Computed values

α-MoSi2 (I4/mmm); PBEsol+DMFT at 600 K with a fixed double counting, paramagnetic; paramagnet's gap by DMFT 0.0 eV; mass enhancement by DMFT 1.06; electronic heat capacity coefficient γ by DMFT, per formula unit 0.6 mJ/(mol K²); largest instantaneous local moment along one axis by DMFT 1.67 μB; paramagnet's largest lasting local moment along one axis by DMFT 0.04 μB [lab value: Sommerfeld coefficient 0.57 mJ/(mol K²) (low-temperature specific heat)]
Mo2C (P-31m); r²SCAN+DMFT at 600 K with a fixed double counting, paramagnetic; paramagnet's gap by DMFT 0.0 eV; mass enhancement by DMFT 1.11; electronic heat capacity coefficient γ by DMFT, per formula unit 5.2 mJ/(mol K²); instantaneous local moment by DMFT 1.742 μB; lasting local moment by DMFT 0.07 μB [lab value: Mo2C (hexagonal, L'3 type, P63/mmc): band gap 0 eV (a metal, no gap); MoC0.5 (α-Mo2C, orthorhombic, Pbcn): Sommerfeld coefficient 3.41 mJ/(mol K²) (carbon ordered, low-temperature heat capacity)]
1T-CoTe2, double counting: fixed, bands: r2scan, kelvin: 600; r²SCAN+DMFT at 600 K with a fixed double counting, paramagnetic; paramagnet's gap by DMFT 0.0 eV; mass enhancement by DMFT 1.11; electronic heat capacity coefficient γ by DMFT, per formula unit 3.3 mJ/(mol K²); paramagnet's largest lasting local moment along one axis by DMFT 0.04 μB; largest instantaneous local moment along one axis by DMFT 1.29 μB [lab value: CoTe2 (Pnnm): band gap 0 eV (a metal, no gap), Sommerfeld coefficient 12.45 mJ/(mol K²) (below 7 K, from the heat capacity, on a single crystal)]
Ti3SiC2 MAX phase; PBEsol+DMFT at 600 K with a fixed double counting, paramagnetic; paramagnet's gap by DMFT 0.0 eV; mass enhancement by DMFT 1.11; electronic heat capacity coefficient γ by DMFT, per formula unit 6.7 mJ/(mol K²); largest instantaneous local moment along one axis by DMFT 1.55 μB; paramagnet's largest lasting local moment along one axis by DMFT 0.09 μB [lab value: band gap 0 eV (a metal, no gap), Sommerfeld coefficient 5.208 mJ/(mol K²)]